Nb5VMo6 (Immm); r2SCAN meta-GGA; ε2 at 0.5 eV excluding the intraband (Drude) term: 63; ε2 at 0.75 eV excluding the intraband (Drude) term: 38; ε2 at 1 eV excluding the intraband (Drude) term: 30; ε2 at 1.25 eV excluding the intraband (Drude) term: 30; ε2 at 1.5 eV excluding the intraband (Drude) term: 28; ε2 at 2 eV excluding the intraband (Drude) term: 22
dimolybdenum nitride (001) (anti-anatase structure)–CuAu (101) interface; r2SCAN+rVV10; reversible work per unit area to separate the interface into two free surfaces: 2.89 J m-2; effective work of adhesion min(W_sep, 2γ_metal): 2.81 J m-2; wetting angle: 0 degrees; interfacial spacing d: 2.17 Å
Fr2CeCuCl6 (Fm-3m); r2SCAN+U; Ce atomic magnetic moment μ(Ce): 1.00 μB
NaTlAc2Te4 (P2/m), at 300 K; r2SCAN+rVV10; heat-carrier mean free path (median): 15 nm; median group speed of heat-conducting phonon modes: 1.2 km/s; median lifetime of the phonons responsible for heat conduction: 12 ps
Ti6WRh5 (Cmmm); r2SCAN meta-GGA; reflectivity (450 nm): 54 %; reflectivity (550 nm): 58 %; reflectivity (633 nm): 58 %; reflectivity (650 nm): 57 %
Fm-3m PtIn2 (111)/P63/m silicon nitride (0001) stack; r2SCAN+rVV10 (remark: this method failed a lab check: work of separation); work per unit area to separate the interface into two free surfaces: 1.93 J m-2
magnesite (magnesium carbonate); r2SCAN meta-GGA; incompressibility: 117 GPa; vs observed: bulk modulus = 111 GPa (magnesite, single crystal, K0' = 4, high-pressure X-ray diffraction)
terbium monobromide (R-3m); r2SCAN+rVV10; rigidity modulus: 16.9 GPa; Young's modulus of elasticity: 42.4 GPa; Poisson's ratio σ: 0.26; volumetric mass density: 6.56 g cm⁻³; K: 27.1 GPa; elastic anisotropy (universal index): 2.0
Hg3BeS4 (I-42m), holes; r2SCAN+SOC (remark: The undoped crystal's own electrons and holes change the coefficient by 10 μV/K or more up to 10¹⁸ per cm³ at 900 K, and the second set's often at heavier doping and lower temperature too. Those values hang on the gap, and on giving electrons and holes the same relaxation time. r2SCAN usually makes a gap too narrow. HSE06 gives these bands a gap of 1.38 eV); thermoelectric power (TEP) at 300 K with doping of 1e+18 per cubic centimetre: 552 μV/K; thermoelectric power (TEP) at 300 K with doping of 1e+19 per cubic centimetre: 357 μV/K; thermoelectric power (TEP) at 300 K with doping of 1e+20 per cubic centimetre: 187 μV/K; thermoelectric power (TEP) at 300 K with doping of 1e+21 per cubic centimetre: 82 μV/K
PdSnSe2 (R-3m); r2SCAN meta-GGA; calculated electronic band gap: 0.0 eV
Li2PbNpSe4 (P2/m); r2SCAN shifted to the HSE06 gap; refractive index in the long-wavelength limit: 2.78; electronic dielectric constant: 7.75; index of refraction n for 589 nm light: 3.08; long-wavelength refractive-index anisotropy: 0.245; birefringence at 589 nm: 0.292; photon energy hν at the 1 per micron onset of direct absorption: 1.33 eV
SiO2 (C2221), at 6 GPa; DFT (PBEsol) (remark: without LO-TO splitting); top zone-centre optical mode: 1261 cm⁻¹; vs observed: SiO2 (rutile (stishovite), P42/mnm) at ambient pressure: highest zone-centre phonon = 967 cm⁻¹ (Raman scattering)
Ni6SnSi (P4/mmm); r2SCAN meta-GGA; total spin mag. moment incl. SO coupling: 0.25 μB per formula unit
Tl2BaTe2 (R-3m), temperature: 300; r2SCAN+rVV10; lattice thermal conductivity along the c axis at 300 K (BTE, r2SCAN): 1.02 W/m-K
Cs2Cd5Te6 (P-4m2); HSEsol; magnetic moment per atom: 0.0 μB/atom
Pt5TlAs (P4/mmm); r2SCAN meta-GGA; main component Vzz of the EFG tensor at Tl: 3.68 ×10²¹ V/m²; EFG asymmetry parameter η at the Tl site: 0.00; main component Vzz of the EFG tensor at As: 2.20 ×10²¹ V/m²; EFG asymmetry parameter η at the As site: 0.00; absolute value of the nuclear quadrupole coupling constant of arsenic: 16.5 MHz; highest-frequency As NQR line: 8.27 MHz
BaCaZnF6 (Imma); r2SCAN meta-GGA; elastic modulus c44: 31.2 GPa; elastic modulus c55: 9.0 GPa; elastic modulus c66: 41.4 GPa
amorphous Si–H (76 at.% Si and 24 at.% H, ρ = 2.329 g/cm³); r2SCAN+rVV10 (remark: a learned potential made the glass); Cahill minimum lattice thermal conductivity at 300 K: 1.1 W/m-K; Cahill-Pohl minimum thermal conductivity at high temperature: 1.4 W/m-K; longitudinal acoustic velocity: 7.45 km/s; shear wave velocity: 4.12 km/s
Ti4Ga2AlGe5 (I-4m2); r2SCAN meta-GGA; elastic modulus c11: 221 GPa; elastic modulus c12: 100 GPa; elastic modulus c13: 60.1 GPa; elastic modulus c33: 187 GPa; elastic modulus c44: 89.0 GPa; elastic modulus c66: 124 GPa
Hf5Zn (P-62m); HSE06 hybrid DFT (remark: without LO-TO splitting); top zone-centre optical mode: 157 cm⁻¹
ordered In0.5Ga1.5O3 (Cm), holes; r2SCAN+SOC; peak thermoelectric power factor per relaxation time at 300 K: 22 ×10¹⁰ W/(m K² s); peak thermoelectric power factor per relaxation time at 600 K: 37 ×10¹⁰ W/(m K² s); peak thermoelectric power factor per relaxation time at 900 K: 43 ×10¹⁰ W/(m K² s)
TlNiPtO4 (Imma); r2SCAN+U; minimum platinum–oxygen bond distance d_min: 2.04 Å; minimum nickel–oxygen bond distance d_min: 2.09 Å; minimum thallium–oxygen bond distance d_min: 2.24 Å
YCu4Au (110) surface (F-43m), terminated by a half-occupied layer of Cu over YCu2Au; r2SCAN meta-GGA; E_surf: 1.6 J m-2
Zr5Ge3N (P63/mcm); r2SCAN meta-GGA; ε2 at 0.5 eV excluding the intraband (Drude) term: 39; ε2 at 0.75 eV excluding the intraband (Drude) term: 32; ε2 at 1 eV excluding the intraband (Drude) term: 25; ε2 at 1.25 eV excluding the intraband (Drude) term: 19; ε2 at 1.5 eV excluding the intraband (Drude) term: 16; ε2 at 2 eV excluding the intraband (Drude) term: 19